We ran r2SCAN meta-GGA on InRhVO6 (P21) and found that its theoretical band gap is 0.20 eV. When SrMg2(PO4)2 (P-3, no. 147) is calculated with HSE06 hybrid DFT, the theoretical band gap is 6.69 eV. We ran PBEsol+DMFT on Ni2ZrGe2 (I4/mmm) and found that its theoretical band gap is 0.00 eV. We ran r2SCAN+rVV10 on Hg2Ga2Br7 (Cm) and found that its theoretical band gap is 0.00 eV. We ran r2SCAN meta-GGA on ScSi2 (scandium disilicide) (Fm-3m, no. 225) and found that its theoretical band gap is 0.00 eV. We ran r2SCAN+rVV10 on Cs2AgICl6 (I4/mmm, no. 139) and found that its theoretical band gap is 0.20 eV. We ran GW (G₀W₀@r2SCAN) on BaZrN2 (P4/nmm, no. 129) and found that its theoretical band gap is 2.21 eV. Experiment gives it a band gap of 1.97 eV (polycrystal, optical absorption edge). We ran GW (G₀W₀@r2SCAN) on Pb2ZrTiO6 (lead zirconate titanate 50/50) (R3m, no. 160) and found that its theoretical band gap is 4.20 eV. We ran HSE06 hybrid DFT on LaAsP (P21/c) and found that its theoretical band gap is 0.33 eV. When Ag3TaTe4 (P-43m) is calculated with r2SCAN+rVV10, the theoretical band gap is 1.43 eV. When ordered La4As2.5P0.5 (I-4, no. 82) is calculated with r2SCAN+rVV10, the theoretical band gap is 0.00 eV. When ScPt7 (Fm-3m, no. 225) is calculated with DFT (PBEsol), the theoretical band gap is 0.00 eV. We ran HSE06 hybrid DFT on YAlSi (P-6m2, no. 187) and found that its theoretical band gap is 0.00 eV. We ran HSE06 hybrid DFT on LaScNiP2 (P63mc, no. 186) and found that its theoretical band gap is 0.07 eV. When Fe3Pt (Immm, no. 71) is calculated with r2SCAN meta-GGA, the theoretical band gap is 0.00 eV. When LiBa4Bi3O12 (Im-3m, no. 229) is calculated with HSE06 hybrid DFT, the theoretical band gap is 1.93 eV. We ran GW (G₀W₀@r2SCAN) on SrO (strontium monoxide) (P63/mmc, no. 194) (from an initial WZ structure) and found that its theoretical band gap is 4.16 eV. When SrO (Fm-3m) is measured, the band gap is 5.8 eV. When Y2O2Te (yttrium oxytelluride) (C2/c, no. 15) is calculated with HSE06 hybrid DFT, the theoretical band gap is 2.23 eV. We ran OFR2 on hexagonal molybdenum monophosphide and found that its theoretical band gap is 0.00 eV. Experiment gives it a band gap of 0 eV (a metal, no gap). We ran r2SCAN meta-GGA on U2IrZn3 (Cmcm, no. 63) and found that its theoretical band gap is 0.00 eV. When CdH12TeO9 (R3, no. 146) (pressure: 3 GPa) is calculated with HSE06 hybrid DFT, the theoretical band gap is 5.88 eV. When K2GeOS2 (C2/m, no. 12) is calculated with r2SCAN+rVV10, the theoretical band gap is 3.40 eV. When Ag2Br3Cl6 (C2/c, no. 15) is calculated with HSE06 hybrid DFT, the theoretical band gap is 0.00 eV. We ran v2-sregTM on LiAlS2 (lithium aluminum disulfide) (R-3m, no. 166) and found that its theoretical band gap is 2.12 eV.